DFT results

| compound | space group | system | functional | elastic Debye temperature [K] | experiment |
|---|---|---|---|---|---|
| Cd1 Se1 Te1 Zn1 | Pmm2 | - | GGA-PBEsol | 200.7 | - |
| alpha-molybdenum diboride | - | - | r²SCAN | 777.3 | MoB2 (phase not stated): Debye temperature 534 K (calorimetric, low temperature, acoustic modes only convention, low-temperature heat capacity) |
| 3C-germanium carbide | - | - | GFN1-xTB (tight binding) | 623.0 | - |
| fcc iridium | Fm-3m | - | GGA-PBEsol | 448.9 | Debye temperature 420 K (calorimetric, limit T to 0 K) |
| Rb1 Te2 Y1 | R-3m | - | GGA-PBEsol | 189.9 | - |
| Ag1 Ir2 Ti1 | P4/mmm | - | r²SCAN | 369.7 | - |
| I1 Mg2 P1 | R-3m | - | GGA-PBEsol | 311.4 | - |
| C54 titanium disilicide | Fddd | at 8 GPa | GGA-PBEsol | 771.1 | TiSi2 (Fddd) at ambient pressure: Debye temperature 662 K (single crystal, calorimetric, T^3 term of the specific heat) |